[r2SCAN+rVV10] In2SSe3Zn (space group #1): average volume per atom = 26.0 Å^3/atom
[r2SCAN meta-GGA] AlB5Mn4 (space group #63): average volume per atom = 8.9 Å^3/atom
[r2SCAN meta-GGA] orthorhombic LaO3Y (space group #62): average volume per atom = 15.3 Å^3/atom
[DFT-LDA] PdRh (space group #164): average volume per atom = 13.8 Å^3/atom
[PET-OMAD-S (machine-learned potential)] PbPt5 (space group #65): average volume per atom = 16.2 Å^3/atom
[HSE06 hybrid DFT] LiCa3OsO6 (space group R-3c): average volume per atom = 12.1 Å^3/atom [measured: volume 12.17 Å³/atom (290 K, diffraction)]
[r2SCAN meta-GGA] CaNi2Zn3 (space group P6/mmm): average volume per atom = 15.4 Å^3/atom
[r2SCAN+rVV10] SnSbSe (space group R-3m): average volume per atom = 29.8 Å^3/atom
[r2SCAN+D3(BJ)] C6H18BGaO (space group #14), at 2 GPa: average volume per atom = 7.4 Å^3/atom [measured: C6H18BGaO (P21/c) at ambient pressure: volume 9.26 Å³/atom (190 K, diffraction)]
[HSE06 hybrid DFT] Hg2SSe4TeZn4 (space group #5): average volume per atom = 25.5 Å^3/atom
[r2SCAN meta-GGA] ordered In0.8Al0.2As (space group #8), -0.75% biaxial strain in the (100) plane: average volume per atom = 27.0 Å^3/atom
[PET-MAD-S 1.6 (machine-learned potential)] orthorhombic GeN2Zn, -1% uniaxial strain along [001]: average volume per atom = 11.3 Å^3/atom [measured: unstrained GeN2Zn (Pna21): volume 11.40 Å³/atom (diffraction)]
[DFT (PBEsol)] V3MoN4 (space group P-6m2): average volume per atom = 8.7 Å^3/atom
[HSE06 hybrid DFT] Ba5Ga6O14 (space group Cmc21): average volume per atom = 16.3 Å^3/atom
[r2SCAN meta-GGA] Ca2GaIn3Ir2 (space group #8): average volume per atom = 21.6 Å^3/atom
[rev-vdW-DF2] SbAs3Se8 (space group Cm): average volume per atom = 25.2 Å^3/atom
[r2SCAN meta-GGA] Mg2GaAl3O8 (space group R3m): average volume per atom = 9.6 Å^3/atom
[HSE06 hybrid DFT] CuGdOSe (space group #129): average volume per atom = 16.9 Å^3/atom
[vdW-DF2] Cs2LiNaSe4Zn2 (space group #21): average volume per atom = 29.8 Å^3/atom
[r2SCAN-L] AgCaTe2 (space group #123): average volume per atom = 29.0 Å^3/atom
[DFT (PBEsol)] Ga4NP2As (space group Pm): average volume per atom = 18.2 Å^3/atom
[r2SCAN meta-GGA] AgIn2Zn (space group #166): average volume per atom = 20.6 Å^3/atom
[r2SCAN+D3(BJ)-ATM] Br14C20N4 (space group #2), at 3 GPa: average volume per atom = 16.7 Å^3/atom
[DFT (PBEsol)] AsFLaPd (space group #129): average volume per atom = 17.7 Å^3/atom
[r2SCAN meta-GGA] CuNdTe2 (space group #14): average volume per atom = 27.4 Å^3/atom
[r2SCANh] La6O13Zn4 (space group #8): average volume per atom = 14.1 Å^3/atom
[r2SCAN meta-GGA] AcC2Co (space group #38): average volume per atom = 14.7 Å^3/atom
[PET-MAD-S 1.6+D3(BJ) (machine-learned potential)] Cd2GeP3SbSi (space group #1): average volume per atom = 23.4 Å^3/atom
[r2SCAN+D3] CeO4P (space group #14): average volume per atom = 12.5 Å^3/atom [measured: volume 12.45 Å³/atom (diffraction)]
[DFT (PBEsol)] Li4Zn3 (space group #139): average volume per atom = 15.1 Å^3/atom
[MACE-MPA-0 (machine-learned potential)] O3TiZn (space group #2): average volume per atom = 14.8 Å^3/atom
[r2SCAN+rVV10] BaGeIrSr (space group #160): average volume per atom = 34.5 Å^3/atom